DFT-r2SCAN predicts that InSr3 (Immm) has a magnetisation μ_0M of 0.087 T and a spin polarisation at the Fermi level of 23 %. DFT-r2SCAN gives Np3CdRb2O12 (C2/c) a magnetisation μ_0M of 0.035 T. DFT-r2SCAN predicts that CrNaSe2 (R-3m) has a magnetisation μ_0M of 0.42 T. In the lab, it shows a saturation moment per atom of 0.75 μB (single crystal, in a saturating field, 2 K, SQUID magnetometry). DFT-r2SCAN predicts that Sr2CaPuO6 (P21/c) has a magnetisation μ_0M of 0.16 T. r²SCAN+U gives tundrite-(Ce) (Na2Ce2TiSiO12C2) a magnetisation μ_0M of 0.096 T. DFT-r2SCAN gives low-temperature phase MnBi (P63/mmc) a magnetisation μ_0M of 0.95 T and a spin polarisation at the Fermi level of 24 %. As measured, it has a saturation magnetisation of 0.779 T (hexagonal). DFT-r2SCAN predicts that Ni2CuS3 (Fdd2) has a magnetisation μ_0M of 0.015 T and a spin polarisation at the Fermi level of -20 %. DFT-r2SCAN predicts that SnAg3Br2F6 (C2/m) has a magnetisation μ_0M of 0.045 T and a spin polarisation at the Fermi level of -50 %. DFT-r2SCAN predicts that WTi2CoN5 (P1) has a magnetisation μ_0M of 0.00 T and a lowest energy among non-FM spin configurations, referenced to FM of -12 meV per magnetic atom. DFT-r2SCAN gives RhPuF6 (R-3) a magnetisation μ_0M of 0.48 T. DFT-r2SCAN predicts that Co16TiY2 (R3m) has a magnetisation μ_0M of 1.21 T and a spin polarisation at the Fermi level of -52 %. r²SCAN+U+rVV10 predicts that Sn5MnBr12 (C2/m) has a magnetisation μ_0M of 0.099 T. r²SCAN+U predicts that Co3Sr3O8 (Cm) has a magnetisation μ_0M of 0.20 T. r²SCAN+rVV10 gives Tl2PaBr4F2 (C2/m) a magnetisation μ_0M of 0.045 T. DFT-r2SCAN predicts that RuLa2Ba (R3m) has a magnetisation μ_0M of 0.004 T. DFT-r2SCAN gives ordered Sc7Hf0.5Ti0.5 (Amm2) a magnetisation μ_0M of 0.22 T and a spin polarisation at the Fermi level of -6 %. DFT-r2SCAN gives GaIrNi (Cm) a magnetisation μ_0M of 0.18 T and a spin polarisation at the Fermi level of -16 %. DFT-r2SCAN gives CuU2Si2O10(OH)2·6H2O (P-1) a magnetisation μ_0M of 0.030 T. r²SCAN+rVV10 predicts that Au2CeCl6 (C2/c) has a magnetisation μ_0M of 0.006 T and a spin polarisation at the Fermi level of 55 %. DFT-r2SCAN gives RuKCs2F6 (Fm-3m) a magnetisation μ_0M of 0.062 T. DFT-r2SCAN gives Tl3Mn2VSe6 (C2/m) a magnetisation μ_0M of 0.42 T and a spin polarisation at the Fermi level of 88 %. DFT-r2SCAN predicts that La6PdZn2 (P-62m) has a magnetisation μ_0M of 0.005 T and a spin polarisation at the Fermi level of -1 %. r²SCAN+U gives UK3I2Br6 (C2/m) a magnetisation μ_0M of 0.023 T. r²SCAN+U gives U3MgBa4O12 (C2/m) a magnetisation μ_0M of 0.14 T.